1. BaSrO2 (barium strontium oxide) [R-3m, No. 166], Fe-on-Sr substitution: r2SCAN with HSE06 band edges charge-state transition level (+4/+3) under the CBM 3.87 eV, charge-state transition level (+3/+2) under the CBM 3.49 eV, charge-state transition level (+2/+1) referenced to the VBM 1.31 eV, charge-state transition level (+2/+1) under the CBM 2.69 eV
2. AgPdF6 [P-1]: r²SCAN single-crystal elastic constant C44 26.0 GPa, single-crystal elastic constant C55 20.8 GPa, single-crystal elastic constant C66 14.9 GPa, single-crystal elastic constant C14 11.1 GPa, single-crystal elastic constant C15 -7.5 GPa, single-crystal elastic constant C16 1.3 GPa
3. PaVCo2H6 [R-3m]: r²SCAN Fermi-level DOS including spin-orbit effects 0.23 per eV per atom
4. WNi2Rh3 intermetallic [Cmmm, No. 65]: r²SCAN reflectance at 450 nm 66 %, reflectance at 550 nm 66 %, reflectance at 633 nm 67 %, reflectance at 650 nm 67 %
5. MnFe2Sn3 [Cmmm]: r²SCAN volume per atom 19 A^3/atom
6. K6PtAs2 (potassium platinum arsenide) [R-3m, No. 166]: r2SCAN+rVV10 L* value 62, CIELAB red-green coordinate a* -9, colour coordinate b* -4, CIE 1976 a,b chroma 10
7. As1 Ca1 F1 Ru1 [P4/nmm, No. 129]: r²SCAN phonon energy at which the cumulative resistivity at 77 K reaches 50% of its total 11 meV
8. AgZn3GaS5 (silver zinc gallium sulfide) [P1, No. 1], n-type conduction: HSE06 with spin–orbit coupling Seebeck coefficient (1e+18 cm⁻³ doping, 600 K) -381 μV/K, Seebeck coefficient (1e+19 cm⁻³ doping, 600 K) -193 μV/K, Seebeck coefficient (1e+20 cm⁻³ doping, 600 K) -61 μV/K
9. RaBa2PbTe4 (radium barium lead telluride) [Cmmm, No. 65], temperature: 600, bands: hse06, doping: 21: Boltzmann transport at a constant relaxation time (r2SCAN's bands fitted to HSE06's, with spin-orbit coupling) Seebeck coefficient at 600 K and a hole concentration of 10²¹ cm⁻³ in the constant relaxation time approximation 121 μV/K, hole conductivity effective mass at p = 10²¹ cm⁻³ and 600 K 1.91 m_e, p-type Fermi surface complexity factor N_v*K* (10²¹ cm⁻³, 600 K) 1.3, p-type PF_max (600 K, τ = 10 fs) 22.7 μW/(cm K²), peak thermoelectric power factor (PF) for holes along the most favourable axis at 600 K with a constant relaxation time of 10 fs 27.3 μW/(cm K²), thermoelectric power factor (PF) anisotropy ratio, best/worst axis, with hole doping optimised for the best axis (T = 600 K) 1.7
10. Fe5Si3 (iron silicide) [Cmmm, No. 65]: r²SCAN relative change in magnetic moment per unit volumetric strain, (dM/M)/(dV/V) 1.74, K 250 GPa [measured: Fe5Si3 (P63/mcm): bulk modulus 172 GPa (Synchrotron XRD to 96 GPa)]
11. K2Ce2US6 [C2/m]: r2SCAN+rVV10 electron effective mass 42.00 m_e
12. Zr3IrCu2Al3 intermetallic [P-62m, No. 189]: r²SCAN Fermi-level DOS including spin-orbit effects 0.74 per eV per atom, cohesion energy calculated with SO coupling 5.30 eV atom⁻¹
13. YAg3S3 (yttrium silver sulfide) [R-3, No. 148]: r2SCAN with spin–orbit coupling valence-band spin splitting 0.00 meV, valence-band spin-splitting coefficient α 0.00 eV Å, magnitude of the conduction-band spin splitting 0.00 meV, spin-splitting coefficient α for conduction electrons 0.00 eV Å
14. BaSn3S6 (barium tin sulfide) [P21/m, No. 11]: r2SCAN+rVV10 maximum phonon frequency 342 cm⁻¹, mean vibrational frequency 174 cm⁻¹, θ_D (from mean phonon frequency) 335 K, maximum phonon gap 0 cm⁻¹, zero-point vibrational energy (ZPVE) 32.5 meV/atom, c_v at 298 K 0.339 J g⁻¹ K⁻¹
15. As1 Ca2 Mg1 Sb1 [Cmc21, No. 36], at 2 GPa: GGA-PBEsol (remark: doubtful) mean clamped-ion dielectric constant 10.31, mean long-wavelength refractive index 3.211
16. Ce1 P2 S6 [P42/m, No. 84]: r2SCAN+rVV10 shifted to the HSE06 gap long-wavelength refractive index 2.58, electronic contribution to the dielectric constant 6.66, refractive index at a wavelength of 589 nm 2.78, long-wavelength birefringence 0.256, refractive-index anisotropy at 589 nm 0.073, absorption threshold for vertical transitions at α = 1 μm⁻¹ 1.77 eV